| crystal | symmetry | case | method | remark | result | experiment |
|---|---|---|---|---|---|---|
| S2 Si1 Sr2 Te2(001) | P2$_1$/m | Sr-terminated, with Te and 2 S beneath | r2SCAN+rVV10 | - | tensile surface stress averaged over directions 0.2 N/m | - |
| Ca2TaO4 | I4/mmm | at 2 GPa | HSE06 | - | density of states within about 0.2 eV of the Fermi level 0.252 states/eV per atom | - |
| Cd5 O6 Zn1 | C2/m | electron carriers | r2SCAN + spin-orbit coupling | The undoped crystal's own electrons and holes change the coefficient by 10 μV/K or more up to 10¹⁸ per cm³ at 300 K, up to 10¹⁹ at 600 K and up to 10¹⁹ at 900 K, and the second set's often at heavier doping and lower temperature too. Those values hang on the gap, and on giving electrons and holes the same relaxation time. r2SCAN usually makes a gap too narrow. HSE06 gives these bands a gap of 1.02 eV | highest power factor over relaxation time (with a coefficient of at least 100 microvolt per K, 600 K) 3.8 ×10¹⁰ W/(m K² s) | - |
| Al2 Bi1 La1 O6 | R3 | - | MACE-MPA-0 (machine-learned potential) | - | shear modulus (Hill average) 91.13 GPa; Young's modulus (Hill average) 228.4 GPa; elastic constant C11 312.7 GPa; elastic constant C12 115.0 GPa; elastic constant C13 65.76 GPa; elastic constant C33 280.0 GPa | - |
| Cr1 Ti1 V1 | Imma | - | r2SCAN | - | resistivity times mean free path along worst axis 10.1 ×10⁻¹⁶ Ω m² | - |
| Co3RhIr12 | P4/mmm | - | r2SCAN | - | elastic constant (C11) 527 GPa; elastic constant (C12) 229 GPa; elastic constant (C13) 228 GPa; elastic constant (C33) 523 GPa; elastic constant (C44) 236 GPa; elastic constant (C66) 239 GPa | - |
| Bi5 Ca3 | I-4m2 | - | r2SCAN+rVV10 | - | nearest neighbours (Ca–Bi) 3.23 Å | - |
| B1 N1 Zr3 | R32 | - | PBEsol | - | density of states within about 0.2 eV of the Fermi level 0.595 states/eV per atom; shear modulus (Hill average) 84.92 GPa; Young's modulus (Hill average) 218.4 GPa; elastic constant C11 277.4 GPa; elastic constant C12 116.2 GPa; elastic constant C13 117.7 GPa | - |
| Ge1 Sc1 Zn1 | P6$_3$/mmc | - | r2SCAN | - | density of states within about 0.4 eV of the Fermi level 0.210 states/eV per atom | - |
| Bi3 O14 Ru4 Y1 | R-3m | - | r2SCAN | - | net magnetic moment 0.0 μB/atom | - |
| Ge2 Sb2 Se5 | P-3m1 | p-type carriers | r2SCAN + spin-orbit coupling | The undoped crystal's own electrons and holes change the coefficient by 10 μV/K or more up to 10²⁰ per cm³ at 300 K, up to 10²⁰ at 600 K and up to 10²⁰ at 900 K, and the second set's often at heavier doping and lower temperature too. Those values, of which some even have their sign reversed, hang on the overlap, and on giving electrons and holes the same relaxation time. r2SCAN can close a real gap. HSE06 gives these bands no gap | Seebeck coefficient at 900 K (doping 1e+18 per cm³) -29 μV/K; Seebeck coefficient at 900 K (doping 1e+19 per cm³) -27 μV/K; Seebeck coefficient at 900 K (doping 1e+21 per cm³) 40 μV/K | - |
| Al1 Ba1 Ge1 | P-6m2 | - | r2SCAN | - | volume 28 Å³/atom | - |
| lithium orthothioborate | Pnma | - | r2SCAN+rVV10 | - | volume 18 Å³/atom | volume = 18.05 Å³/atom (293 K, diffraction) |
| Cu1 Hf1 Si1 | Pnma | - | r2SCAN | metallic, and in good metals electrons carry most of the heat | bulk over shear modulus 1.75; longitudinal sound speed 5.40 km/s; transverse sound speed 3.08 km/s; mean sound speed 3.42 km/s; Debye temperature 413 K; minimum lattice thermal conductivity 1.1 W/(m K) | - |
| Nb4 Si5 V2 | Ibam | - | r2SCAN | without LO-TO splitting | highest zone-center phonon frequency 461 cm-1 | - |
| RbNpCuS3 | Cmcm | - | r2SCAN | - | largest spin moment on one atom 3.168 μB | - |